Within MACE-MPA-0 (machine-learned potential), LaSnSbS₆ (space group No. 149) is found to have a volume of 25.5 Å³/atom.
Within r2SCAN+SOC, Sr₂IrPt₃In₄ (space group No. 115) is found to have a volume of 22.9 Å³/atom.
Within DFT (r2SCAN), Hf3GaPbB3 (space group P321) is found to have a volume of 15.0 Å³/atom.
Within DFT (r2SCAN), SrIrIn (space group P4/nmm) is found to have a volume of 26.5 Å³/atom.
ordered Sn₀.₂₅Ge₀.₇₅ (space group No. 160) (P = 0.5 GPa) was studied in PET-OMat-S (machine-learned potential), where its volume equals 26.8 Å³/atom.
Ca2V3O8 (space group C2/m) was studied in DFT (PBEsol) (remark: doubtful), where its volume equals 11.5 Å³/atom.
Within DFT (PBEsol), Sr₂AuP (space group No. 166) is found to have a volume of 30.1 Å³/atom.
Within DFT (r2SCAN), La₃RuPd₂ (space group No. 65) is found to have a volume of 23.9 Å³/atom.
ReCl3 (space group R-3m) was studied in rVV10, where its volume equals 25.5 Å³/atom. Experiment gives ReCl3 (R-3m) a volume of 26.13 Å³/atom (diffraction).
Within hybrid DFT (HSE06), NaBe₄As₃ (space group No. 123) is found to have a volume of 16.3 Å³/atom.
Within DFT (r2SCAN), ordered Cd₀.₅Zn₀.₅S₀.₇₅Se₀.₂₅ (space group No. 35) is found to have a volume of 23.1 Å³/atom.
ZrTiO4 (space group I-4m2) was studied in DFT (r2SCAN), where its volume equals 12.9 Å³/atom.
Within optB88-vdW, Cd₃SbI₃ (space group No. 221) is found to have a volume of 33.3 Å³/atom.
YHfN2 (space group R-3m) was studied in DFT (r2SCAN), where its volume equals 12.9 Å³/atom.
Ca₂RhCu₃Ge₄ (space group No. 115) was studied in DFT (r2SCAN), where its volume equals 17.4 Å³/atom.
Within HSE06+D3, Na₄HgP₂ (space group No. 166) is found to have a volume of 24.4 Å³/atom. Experimentally, it has a volume of 26.32 Å³/atom (diffraction).
Ta₇Ni (space group No. 139) was studied in EAM (force field), where its volume equals 17.1 Å³/atom.
Ge₂Si₅As (space group No. 164) was studied in r2SCAN+D4, where its volume equals 21.3 Å³/atom.
Within DFT (PBEsol), Rh₃CuGa₂ (space group No. 164) is found to have a volume of 13.1 Å³/atom.
AuI (space group P3221) was studied in DFT (r2SCAN), where its volume equals 36.5 Å³/atom. In the lab, AuI (P42/ncm) shows a volume of 32.48 Å³/atom (diffraction).
Within optB88-vdW, BaAl2S4 (space group I422) is found to have a volume of 25.9 Å³/atom.
Rb₃Br₂Cl (space group No. 63) was studied in SevenNet-l3i5 (machine-learned potential), where its volume equals 42.0 Å³/atom.
Within r2SCAN+rVV10, TiSnF6 (space group P2/c) is found to have a volume of 15.4 Å³/atom.
Within DFT (r2SCAN), Sc₈PtCu₂ (space group No. 12) is found to have a volume of 20.5 Å³/atom.
CsNa₂TlI₄ (space group No. 10) was studied in r2SCAN+rVV10, where its volume equals 40.2 Å³/atom.
Rh₃Pt₄ (space group No. 71) (P = 8 GPa) was studied in DFT (r2SCAN), where its volume equals 14.3 Å³/atom.
Within r2SCAN+U, Ti2V2O7 (space group C2/m) is found to have a volume of 12.1 Å³/atom.
Within PET-OMat-S (machine-learned potential), Mg2Rh6C (space group Fm-3m) is found to have a volume of 13.8 Å³/atom.
La₂Pd₄Al₃ (space group No. 64) was studied in DFT (r2SCAN), where its volume equals 19.3 Å³/atom.
SnCl₃Br (space group No. 31) was studied in r2SCAN+D3(BJ) (remark: doubtful: two programs disagree under rev-vdW-DF2), where its volume equals 32.4 Å³/atom.
MgCdAt4 (space group I41/a) was studied in DFT-LDA, where its volume equals 41.3 Å³/atom.
B2 caesium iodide was studied in vdW-DF3-opt2, where its volume equals 45.9 Å³/atom. Experiment gives it a volume of 47.62 Å³/atom (diffraction).